Computed values

We ran rVV10 on AuTeI (space group P21/c) and found that its a-axis lattice constant is 7.178 Å, its cell parameter along the b axis is 7.822 Å, its unit-cell edge length c is 7.520 Å and its angle between the a and c axes is 106.07 degrees. Experimentally, it has a = 7.313, b = 7.624, c = 7.255 Å (crystal structure determination, on the paper's own axes).
When orthorhombic LaZnInS3 (space group #62) (at T = 300 K) is calculated with r2SCAN meta-GGA, the 3rd-order/2nd-order force ratio in percent for thermal displacements with classical statistics is 22, the percent 4-phonon contribution to τ⁻¹ of heat-carrying phonons is 22 and the percentage of κ_lat carried by phonon coherences is 28.
We ran r2SCAN meta-GGA on monoclinic SrCaMgSi2O7 (space group #4) (at T = 300 K) and found that its 3rd-order/2nd-order force ratio in percent for thermal displacements with classical statistics is 14, its percent 4-phonon contribution to τ⁻¹ of heat-carrying phonons is 17 and its percentage of κ_lat carried by phonon coherences is 48.
When tetragonal Zn2PtO4 (space group #95) (at T = 300 K) is calculated with r2SCAN meta-GGA, the 3rd-order/2nd-order force ratio in percent for thermal displacements with classical statistics is 15, the percent 4-phonon contribution to τ⁻¹ of heat-carrying phonons is 5 and the percentage of κ_lat carried by phonon coherences is 2.